First-principles data

r2SCAN run on Ta2V3Cu (space group P6_3/mmc) finished: NN V–V separation = 2.36 Å, nearest-neighbour V–Cu distance = 2.55 Å, nearest-neighbour Ta–Cu distance = 2.88 Å
r2SCAN+rVV10 run on Tl3TeBr7 (space group Cm) finished: energy above the convex hull = 73 meV atom⁻¹, E_coh = 2.48 eV atom⁻¹, crystal density = 5.42 g/cm³, formation energy with SOC = -0.613 eV atom⁻¹
r2SCAN run on Ho3Ir (space group Pnma) finished: reflectivity at 450 nm = 45 %, reflectivity at 550 nm = 48 %, reflectivity at 633 nm = 52 %, reflectivity at 650 nm = 53 %
r2SCAN run on Ca2Ni3Rh (space group R-3m) finished: electric field gradient Vzz at Ca = 0.59 ×10²¹ V/m², η of the EFG at Ca = 0.00, Ca quadrupolar coupling constant CQ (absolute value) = 0.584 MHz, highest Ca NQR frequency = 0.125 MHz, electric field gradient Vzz at Ni = -1.30 ×10²¹ V/m², η of the EFG at Ni = 0.09
LDA run on MoSi2-type Au2Al (space group I4/mmm), +1% biaxial strain parallel to (001) finished: softest optical mode frequency at q = 0 (negative if unstable) = 104.5 1/cm
r2SCAN run on La2Cu2As3O (space group P2_1/m) finished: atomic volume = 20 Å³ per atom
HSE06 run on Sb2Te2S(110) surface (space group Pnma), top layer Te, then Te, Sb and Sb, from the bulk band edges finished: surface electron affinity χ = 4.7 eV
r2SCAN+rVV10 run on Pnma SrGd2O4(100) on Fd-3m Ge(111), fit 3 finished: W_sep = 0.993 J/m², shortest nearest-neighbor distance across the interface = 1.87 Å, interface dipole potential step ΔV = -2.71 eV
r2SCAN run on Na2Li2Zn15 (space group R-3m) finished: ΔEf = -0.1 eV atom⁻¹
PBEsol run on TiFe4Zn (space group F-43m), under biaxial strain of +1.6% in the (110) plane, other dimensions fixed (remark: doubtful) finished: density of states N(E) averaged over approximately EF ± 0.2 eV = 0.632 states/eV per atom, spin polarization P close to the Fermi level = 7.67 %, largest local magnetic moment (spin contribution) = 1.648 μ_B, ΔE vs. the undeformed cell = 7.560 meV atom⁻¹, average of the two in-plane principal stresses (tension taken as positive) = 6.731 GPa
an optimally tuned hybrid with spin-orbit coupling run on thallium gallium telluride (TlGaTe2) (space group I4/mcm) finished: calculated bandgap energy = 0.9 eV; vs observed: band gap = 0.84 eV (thermal gap from electrical transport)
r2SCAN run on Nb2P5(101) surface (space group Pnma), top layer half a layer of P, then Nb and, on the other side, top layer P, then half a layer of P and P finished: γ_avg = 1.22 J/m², isotropic part of the mean tensile surface stress = 1.4 N/m
HSE06 run on RaBi2F12 (space group P1) finished: calculated minimum vertical gap between the valence and conduction bands = 4.71 eV, calculated band gap with SOC = 4.71 eV, calculated smallest same-k valence-to-conduction gap with SOC = 4.75 eV
r2SCAN run on VMoWSi3C6 (space group P3m1), periodic 2/2 multilayer finished: density of states N(E) averaged over approximately EF ± 0.4 eV = 0.404 states/eV per atom
r2SCAN+rVV10 run on SiSe2 (space group I41/a) finished: calculated bandgap energy = 2.7 eV; vs observed: SiSe2 (phase not stated): band gap = 2.4 eV
r2SCAN+D3(BJ) run on Bi2AsP5S12 (space group Pm) finished: average electron effective mass = 0.39 m_e